DFT results

Crystal, Symmetry, System, Theory, Remark, Result, experiment
SmLiS2, "R-3m, No. 166", -, r2SCAN meta-GGA, 4f moments left out, magnetic moment 0.00 μB per atom, -
L10 RhMn, -, -, DFT (PBE), -, highest magnetic moment on any atom 3.04 Bohr magnetons; magnetic polarization J 0.00 T; unsigned degree of spin polarisation at EF 0.0 %; min(E_non-FM) − EFM -202 meV per magnetic atom, "ordered moment 2.3 μB (tetragonal CuAu (L1_0) type, for Mn, 77 K, neutron diffraction)"
ZnPb3P5O9N5, "P1, No. 1", -, r2SCAN meta-GGA, -, mass density 6.13 g/cm^3; ΔE vs. competing phases 24 meV/atom; cohesive energy per atom 4.82 eV atom⁻¹, -
OsFeF6, "P-1, No. 2", -, r2SCAN+rVV10, -, mass density 6.11 g/cm^3; cohesive energy per atom 4.44 eV atom⁻¹; N(EF) 0.214 per eV per atom, -
tetragonal zircon BiVO4, I41/amd, -, r2SCAN meta-GGA, -, magnetic moment 0.00 μB per atom, -
B1 barium sulphide, -, "(110) biaxial strain, ε = -2.4%", PBE+D3, without LO-TO splitting, maximum zone-center phonon frequency (no LO-TO splitting) 174 cm-1, unstrained BaS (Fm-3m): highest zone-centre phonon 150 cm⁻¹ (infrared reflection TO mode)
NaMgBi, P4/nmm, -, a symmetry test for polarity (on r2SCAN+rVV10's structure), -, intrinsic ferroelectric switching field Esw 0.0 MV/cm; ideal switching field normalised to the depolarisation field P/ε0 0.0 %; polar well depth as a percentage of the barrier height 0.0 %, -
Cd impurity in 1000-nm-thick Ga18In18N36 with a doping concentration of 2 × 10¹⁷ cm⁻³, -, -, VASP (PBE), -, transition level referenced to the VBM 0.2221 eV; log10 of the SRH recombination lifetime -4.95 s; solar cell efficiency 22.5 %, -
NaYIr4, F-43m, -, r2SCAN meta-GGA, -, cell volume per atom 17.3 Å3/atom, -
K3CoO2, P42/mnm, -, r2SCAN+U, -, highest magnetic moment on any atom 1.73 Bohr magnetons; magnetic polarization J 0.00 T; min(E_non-FM) − EFM -0.6 meV per magnetic atom, -
ordered Cs0.5Rb0.5H, "R-3m, No. 166", "neutral Rb_Cs defect, vs. pure elements, 28 atoms/cell", MACE-MPA-0 (machine-learned potential), -, E_form 0.01 eV, -
ordered Zr0.5Ti0.5O2, "Cm, No. 8", "substitutional vanadium impurity at the Ti site (4-fold site), 16.7% V doping", DFT (PBEsol), -, total spin moment ms of the cell 1 Bohr magnetons, -